First-principles data

Q: What does r2SCAN meta-GGA give for tetragonal FeNi₂Rh (space group I4̄m2, tetragonal)?
A: The Fermi-level density of states is 0.77 per eV per atom.

Q: What does r²SCAN+rVV10 give for orthorhombic ScSe₅ (space group Cmcm, orthorhombic)?
A: The mean atomic volume is 25.7 A^3/atom.

Task: estimate the r²SCAN+rVV10 result for glassy Ta0.76Ba0.15Ge0.09O2.23 (remark: a learned potential made the glass).
Answer: k_min(300 K) in the Cahill-Pohl model 0.70 W/(m·K), high-temperature minimum thermal conductivity (Cahill model) 0.74 W/(m·K), longitudinal sound velocity 3.77 km/s and transverse sound velocity 2.09 km/s

Q: What does r²SCAN+U give for Ni2Se3O8 (space group C2/c)?
A: The net spin moment is 0.00 μB/atom.

Q: What does r2SCAN meta-GGA give for the (0001) surface of Er2Rh3Si (space group R-3m) (ending in half a plane of Si over Er)?
A: The surface energy per unit area is 1.99 J/m².

Q: What does optB86b-vdW, Reuss's bound, as under hydrostatic pressure give for FeOCl (space group Pmmn)?
A: The bulk modulus K is 30 GPa.
In the lab, it shows a bulk modulus of 45 GPa (FeOCl type, 6 K, XRD equation of state).

Task: estimate the DFT-LDA result for a neutral C interstitial in La6In2NO (space group Fm-3m) (40-atom cell).
Answer: electronic DOS in a window of about ±0.4 eV centered on the Fermi energy 0.588 states/eV per atom

Q: What does r²SCAN+rVV10 give for Sn(100) on La2SiO5(−101) (X1 oxyorthosilicate structure) (remark: this method failed a lab check: a work of adhesion's change between two substrates)?
A: The work of separation is 0.57 J/m², the work of adhesion (capped at twice the metal surface energy) is 0.57 J/m² and the angle of contact is 92 °.

Task: estimate the r²SCAN+rVV10 result for tetragonal Mn₂Al₃ (space group I4/mmm, tetragonal) (treated as non-magnetic).
Answer: formation energy from the elements 0.19 eV per atom
Experiment gives Mn2Al3 (phase not stated) a formation enthalpy of -0.133 eV/atom (298 K).

Task: estimate the HSE06+SOC result for n-type conduction in monoclinic Ba₂BiTaO₆.
Answer: peak τ-scaled power factor σS²/τ at room temperature under the constraint abs(S) ≥ 100 μV K⁻¹ 8.2 ×10¹⁰ W/(m K² s)

Task: estimate the r2SCAN meta-GGA result for monoclinic Sr₃Ga₄Al₇ (space group C2/m, monoclinic).
Answer: ρ × λ (worst axis) 31.2 ×10⁻¹⁶ Ω m²

Task: estimate the HSE06 hybrid DFT result for interstitial Li in In2O3 (space group Pbcn).
Answer: E(+1/0) - E_VBM 2.46 eV and E_CBM - E(+1/0) 0.01 eV

Task: estimate the DFT-LDA result for TaFeCo4 (space group F-43m).
Answer: electronic DOS in a window of about ±0.2 eV centered on the Fermi energy 1.391 states/eV per atom, spin polarisation in the vicinity of the Fermi level -56.01 % and highest spin magnetic moment among all atomic sites 2.462 μ_B

Q: What does mBEEF give for a selenium dopant on a sulfur site (site 1 of 4) in hexagonal ZrWMo₂S₈ (space group P6̄m2, hexagonal) (substitution level 1/24) (remark: doubtful: the cells may differ in a second way, such as a distortion that only some of them made, so their differences needn't come from the stated change)?
A: The electronic DOS in a window of about ±0.4 eV centered on the Fermi energy is 0.118 states/eV per atom.

Q: What does DFT (PBEsol) give for hexagonal MgAl₂B₆(101̄0) surface (space group P6/mmm, hexagonal) (18.2 Å thick)?
A: The surface energy per unit area is 2.91 J/m².

Task: estimate the r2SCAN meta-GGA result for cubic Mg₄Si₆O₆N₆Te(110) surface (space group P4̄3m, cubic).
Answer: valence band maximum below the vacuum level 4.83 eV